Computed values

## AgInS2 (Pna21)
hybrid DFT (HSE06) results
calculated band gap E_g: 1.6 eV
lab value: band gap 1.98 eV (300 K, polarized electroreflectance)

## Cs2Hg6Te7 (P42nm)
r2SCAN+rVV10 results
volumetric mass density: 6.92 g/cm^3
energy relative to the most stable decomposition products: 39 meV per atom
cohesive energy E_c: 1.95 eV atom⁻¹

## Ca in a 400 nm thick Ga20In16N36 layer doped to 3 × 10¹⁶ cm⁻³
VASP (HSE06 on PBE+U geometries) results
defect level (VBM = 0): 0.4797 eV
voltage at open circuit: 1.43 V

## PbSrTa2O6 (P4/mmm), +1.5% biaxial (110) strain at constant perpendicular cell length
DFT (r2SCAN) results
average DOS within approximately ±0.2 eV of the Fermi level: 0.376 states/eV per atom
average of the two in-plane principal stresses (tension taken as positive): 6.164 GPa

## Sr5Fe6O18 (R3m)
DFT (r2SCAN) results
energy relative to the most stable decomposition products: 76 meV per atom

## cubic HgF2, constrained to the CdF2 lattice
DFT (LDA) results
calculated band gap E_g: 0.6 eV

## LaPtP (P63/mmc), non-spin-polarized
DFT (r2SCAN) results
volumetric mass density: 9.52 g/cm^3
cohesive energy E_c: 5.88 eV atom⁻¹
DOS at E_F: 0.295 per eV per atom

## MgAg (R-3m)
DFT (LDA) results
V/N: 17 Å³ per atom
lab value: MgAg (Pm-3m): volume 18.00 Å³/atom (diffraction)